First-principles data

Crystal, Symmetry, Functional, Remark, Result, experiment
Mg7SiN6, Ibam, r²SCAN, -, wavenumber shift per unit pressure of the highest-lying mode 8.0 cm-1/GPa; mode gamma of the highest-energy phonon 1.18; lowest Grüneisen parameter among modes from 50 cm-1 upward 0.2; B0 128 GPa, -
B19 TiPd, Pmma, r²SCAN, -, wavenumber shift per unit pressure of the highest-lying mode 3.7 cm-1/GPa; mode gamma of the highest-energy phonon 2.67; lowest Grüneisen parameter among modes from 50 cm-1 upward 1.2; B0 162 GPa, -
cubic Ba₂YAuO₆, Fm-3m, r²SCAN, -, wavenumber shift per unit pressure of the highest-lying mode 8.0 cm-1/GPa; mode gamma of the highest-energy phonon 1.55; lowest Grüneisen parameter among modes from 50 cm-1 upward 0.0; B0 142 GPa, -
tetragonal YMn₂Ge₂, I4/mmm, r²SCAN, -, wavenumber shift per unit pressure of the highest-lying mode 4.4 cm-1/GPa; mode gamma of the highest-energy phonon 1.47; lowest Grüneisen parameter among modes from 50 cm-1 upward 1.2; B0 85 GPa, -
beta-manganese monoboride, -, r²SCAN, -, wavenumber shift per unit pressure of the highest-lying mode 3.6 cm-1/GPa; mode gamma of the highest-energy phonon 1.26; lowest Grüneisen parameter among modes from 50 cm-1 upward 1.26; B0 268 GPa, -
orthorhombic Sc₃IrC₄, Immm, r²SCAN, -, wavenumber shift per unit pressure of the highest-lying mode 3.9 cm-1/GPa; mode gamma of the highest-energy phonon 0.70; lowest Grüneisen parameter among modes from 50 cm-1 upward 0.53; B0 195 GPa, -
rhombohedral CdGaAsS, R3m, r²SCAN, -, wavenumber shift per unit pressure of the highest-lying mode 7.4 cm-1/GPa; mode gamma of the highest-energy phonon 1.55; lowest Grüneisen parameter among modes from 50 cm-1 upward -1.4; B0 66 GPa, -
tetragonal SrRuO₄, I4₁/a, r²SCAN, -, wavenumber shift per unit pressure of the highest-lying mode 3.6 cm-1/GPa; mode gamma of the highest-energy phonon 0.31; lowest Grüneisen parameter among modes from 50 cm-1 upward -5.5; B0 73 GPa, -
monoclinic NiCr₂S₄, C2/m, r²SCAN, -, wavenumber shift per unit pressure of the highest-lying mode 4.7 cm-1/GPa; mode gamma of the highest-energy phonon 0.99; lowest Grüneisen parameter among modes from 50 cm-1 upward 0.4; B0 80 GPa, -
rhombohedral Co₃Al₃Si, R-3m, r²SCAN, -, wavenumber shift per unit pressure of the highest-lying mode 4.4 cm-1/GPa; mode gamma of the highest-energy phonon 1.71; lowest Grüneisen parameter among modes from 50 cm-1 upward -0.6; B0 172 GPa, -
tetragonal Nb₅Se₄, I4/m, r²SCAN, -, wavenumber shift per unit pressure of the highest-lying mode 2.8 cm-1/GPa; mode gamma of the highest-energy phonon 1.33; lowest Grüneisen parameter among modes from 50 cm-1 upward 0.0; B0 122 GPa, -
monoclinic ZnBe₂Se₃, Cc, r²SCAN, -, wavenumber shift per unit pressure of the highest-lying mode 9.3 cm-1/GPa; mode gamma of the highest-energy phonon 1.33; lowest Grüneisen parameter among modes from 50 cm-1 upward -0.4; B0 74 GPa, -
triclinic AlTiO₃, P1, r2SCAN+U, -, wavenumber shift per unit pressure of the highest-lying mode 4.4 cm-1/GPa; mode gamma of the highest-energy phonon 1.36; lowest Grüneisen parameter among modes from 50 cm-1 upward 1.07; B0 226 GPa, -
orthorhombic Ca₅Ga₆O₁₄, Cmc2₁, r²SCAN, -, wavenumber shift per unit pressure of the highest-lying mode 7.6 cm-1/GPa; mode gamma of the highest-energy phonon 1.03; lowest Grüneisen parameter among modes from 50 cm-1 upward -1.7; B0 106 GPa, -
η-carbide-type Ti₄Ir₂O, -, r²SCAN, "In frozen waves, with the same functional but other settings, in which its weak moments weren't kept, the mode nearest to the one at 19 cm⁻¹ lies at 31, so that frequency is doubtful", wavenumber shift per unit pressure of the highest-lying mode 4.0 cm-1/GPa; mode gamma of the highest-energy phonon 2.23; B0 221 GPa, bulk modulus = 251.8 GPa
epsilon-titanium monoxide, -, r2SCAN+U, -, wavenumber shift per unit pressure of the highest-lying mode 4.6 cm-1/GPa; mode gamma of the highest-energy phonon 1.53; lowest Grüneisen parameter among modes from 50 cm-1 upward 0.9; B0 190 GPa, -
monoclinic Se₂S, P2₁, r2SCAN+rVV10, -, wavenumber shift per unit pressure of the highest-lying mode 2.4 cm-1/GPa; mode gamma of the highest-energy phonon 0.09; lowest Grüneisen parameter among modes from 50 cm-1 upward -0.33; B0 13 GPa, -